DFT results

r2SCAN meta-GGA run on Zr6SnSi in Pm-3 finished: calculated electronic band gap = 0.00 eV
HSE06 hybrid DFT run on orthorhombic MnVSi4 in Cmmm finished: calculated electronic band gap = 0.00 eV
GW (G0W0@PBE) run on tetragonal B2AsBi in P-4m2 finished: calculated electronic band gap = 0.79 eV
HSEsol run on Ge5SSe2Te2 in Cm, (010) surface, 6.0 Å film (remark: doubtful: the cell's symmetry or starting geometry may have kept it from a lower structure) finished: calculated electronic band gap = 0.93 eV
HSE06 hybrid DFT run on Li4Ba3As4 in Immm finished: calculated electronic band gap = 0.51 eV
DFT-LDA run on trigonal AlGa2N3 in P3m1 finished: calculated electronic band gap = 2.64 eV; vs experimental value: AlGa2N3 (alloy, P63mc): band gap 4.09 eV (film, photoluminescence peak)
HSE06 hybrid DFT run on rhombohedral ordered GeSe0.5S0.5 in R3m finished: calculated electronic band gap = 0.71 eV; vs experimental value: GeSe0.5S0.5 (alloy, Pnma): band gap 1.38 eV (polarised absorption and photoreflectance)
r²SCAN+rVV10 run on tetragonal NbLiO2F2 in I-4m2 finished: calculated electronic band gap = 2.25 eV
PBE0@PBE run on orthorhombic NbTa3Se16I2 in F222 (remark: doubtful: the step to a band edge, which was taken from another method's bands, may not hold here) finished: calculated electronic band gap = 0.90 eV
HSE06 hybrid DFT run on ScSCl in Pmmn finished: calculated electronic band gap = 3.14 eV
DFT (PBE) run on laurite (RuS2) finished: calculated electronic band gap = 0.57 eV; vs experimental value: band gap 1.3 eV
r2SCAN meta-GGA run on zinc-blende Sn0.5Ge0.5, (001)-plane biaxial strain: +1.6%, cell clamped out of plane finished: calculated electronic band gap = 0.00 eV
HSE06 hybrid DFT run on monoclinic PbBrCl3 in P2_1/m finished: calculated electronic band gap = 2.98 eV
HSE06@PBE run on rhombohedral SrK2C2O6 in R-3m, using the K2CaC2O6 cell parameters finished: calculated electronic band gap = 6.12 eV
HSE06 hybrid DFT run on tetragonal AlCd2CuTe4 in I-42m finished: calculated electronic band gap = 1.81 eV
HSE06 hybrid DFT run on hexagonal BiSrLi in P-62m finished: calculated electronic band gap = 1.18 eV